Calculated properties

* PdTi₃S₆ [R-3]: DFT (r2SCAN) mean Bader charge (Pd) 0.41 e, mean Bader charge (Ti) 1.79 e, mean Bader charge (S) -0.96 e
* MgTiIrZn [F-43m]: hybrid DFT (HSE06) volume 15.1 Å³ per atom
* NH4PbI3 [Pnma]: r2SCAN+rVV10 volume 23.3 Å³ per atom; vs experiment: volume 23.46 Å³/atom (293 K, diffraction)
* CuGaSiSe4 [I-4]: DFT (r2SCAN) strongest Raman line 182 cm-1, strongest Raman line percent of area 49, strongest Raman line efficiency 4400 ×10⁻⁹ per cm per sr, total Raman efficiency 9100 ×10⁻⁹ per cm per sr, mean electronic permittivity 7.46
* ZrTa₂Mn₃ [P4/mmm]: DFT (r2SCAN) reflectance (450 nm) 59 %, reflectance (550 nm) 58 %, reflectance (633 nm) 56 %, reflectance (650 nm) 56 %
* MgBe₃Te₄ [P-43m], temperature: 300: r2SCAN+rVV10 lattice thermal conductivity along c at 300 K by the Boltzmann equation in r2SCAN 20.04 W/(m K)
* Pt₅PbSi [P4/mmm]: DFT (r2SCAN) colour CIELAB (L*) 83, colour CIELAB (a*) 1, colour CIELAB (b*) 0.00, colour CIELAB (C*) 1
* LaZnPO [P4/nmm]: DFT (r2SCAN) magnetic moment 0.00 μB per atom
* LaNi₂AsN [Cmcm]: DFT (r2SCAN) field gradient Vzz (La) 15.7 ×10²¹ V/m², field gradient's asymmetry (La) 0.67, quadrupole coupling size (La) 78.1 MHz, highest NQR line (La) 15.9 MHz, field gradient Vzz (Ni) -4.16 ×10²¹ V/m², field gradient's asymmetry (Ni) 0.75
* Bi2Sb2Te3Se3 [R3m]: r2SCAN+rVV10 formation energy -0.29 eV per atom
* Bi [Im-3m], (100) surface, ending in Bi over Bi: r2SCAN+rVV10 surface energy 0.46 J/m²; vs experiment: Bi (phase not stated): mean surface energy 0.5 J/m² (513 K)
* InCrSn2Cl8 [P-1], 119Sn Mössbauer spectrum: r2SCAN+rVV10 isomer shift against CaSnO3 or SnO2 (Sn) 4.00 mm/s, quadrupole splitting (Sn) 0.73 mm/s, field gradient Vzz (Sn) -8.68 ×10²¹ V/m², field gradient's asymmetry (Sn) 0.22
* KFePt3O8 [Cm]: hybrid DFT (HSE06) theoretical band gap 2.87 eV
* Sr2ScGaS5 [Cmc21], Sr vacancy, site 4a at 0 0.12 0, in the growth that favours it most: r2SCAN with HSE06 band edges (remark: further charges may be stable) formation energy with Fermi level at valence band top (charge +1) 1.74 eV, formation energy with Fermi level at valence band top (charge 0) 2.18 eV, formation energy with Fermi level at valence band top (charge -2) 4.16 eV
* Sn₂O₃ [C2/m]: r2SCAN+rVV10 shifted to the HSE06 gap refractive index at long wavelengths 2.28, electronic permittivity 5.22, refractive index at 589 nm 2.55, birefringence at long wavelengths 0.469, birefringence at 589 nm 0.814, onset of direct absorption at 1 per μm 2.62 eV
* Co₄RuWSi₄ [Cmmm]: DFT (PBEsol) volume 12.1 Å³ per atom
* InU3O10 [P-1]: r2SCAN+U electrons per atom (filled shells, In 5s) 0.6, band centre from the valence band top (filled shells, In 5s) -6.48 eV, electrons per atom (filled shells, In 5p) 0.6, band centre from the valence band top (filled shells, In 5p) -4.41 eV, electrons per atom (filled shells, U 6d) 1.6, band centre from the valence band top (filled shells, U 6d) -4.23 eV
* TiTa2Cr [P4/mmm]: DFT (r2SCAN) (remark: without LO-TO splitting) highest zone-center phonon 246 cm⁻¹
* Fe₂Pd₄SeS₃ [Cm]: rMS-RPBEl theoretical band gap 0.00 eV
* Mo₂Ga₄Al₃ [C2/m]: DFT (r2SCAN) elastic constant (C46) 14.5 GPa
* La₂Pd₃AgSn₄ [P-4m2]: DFT (r2SCAN) formation energy -0.77 eV per atom
* Tl₃PbZn₂F₉ [P-3m1]: DFT (r2SCAN) mean Bader basin volume (Tl) 27.3 Å³, mean Bader basin volume (Pb) 20.6 Å³, mean Bader basin volume (Zn) 8.5 Å³, mean Bader basin volume (F) 13.9 Å³
* BaSr₂MgSi₂O₈ [P-3m1]: DFT (r2SCAN) density 4.71 g/cm³, energy above competing phases -16 meV/atom, cohesive energy 6.08 eV/atom
* Zr3O3N2 [Cmcm], electrons: HSE06 + SOC Seebeck coefficient at 600 K (doping 1e+18 per cm³) -659 μV/K, Seebeck coefficient at 600 K (doping 1e+19 per cm³) -462 μV/K, Seebeck coefficient at 600 K (doping 1e+20 per cm³) -269 μV/K, Seebeck coefficient at 600 K (doping 1e+21 per cm³) -100 μV/K
* CaLaFeSnO₆ [Pc]: r2SCAN+U volume 12.4 Å³ per atom
* MgCuAgGa [F-43m]: DFT (r2SCAN) interband ε2 (3 eV) 18, interband ε2 (5 eV) 3.7
* Ti3Nb3Pb2 [R32], on the lattice of Ti3Nb3Pt2: hybrid DFT (HSE06) theoretical band gap 0.00 eV
* Y5Ga2Bi [I4/mcm]: DFT (r2SCAN) states at the Fermi level 0.71 per eV per atom
* Dy₂CoGe₂ [C2/m]: DFT (r2SCAN) electrons per atom (filled shells, Dy 5d) 2.2, band centre from the Fermi level (filled shells, Dy 5d) -2.41 eV, electrons per atom (filled shells, Co 3d) 7.9, band centre from the Fermi level (filled shells, Co 3d) -1.91 eV, electrons per atom (filled shells, Ge 4s) 1.3, band centre from the Fermi level (filled shells, Ge 4s) -8.91 eV
* PTaO₅/GaN insulator-semiconductor interface: DFT (r2SCAN) (remark: a learned potential made the glass) insulator density 4.31 g/cm³, insulator's optical permittivity 2.86
* PuZnPO [R-3m]: DFT (r2SCAN) energy above hull 0.0 meV/atom, cohesive energy 4.62 eV/atom, density 8.55 g/cm³, formation energy with spin-orbit coupling -1.862 eV/atom
* H₂GaCl₅ [P1]: SevenNet-l3i5+D3(BJ) (machine-learned potential) formation energy -0.89 eV per atom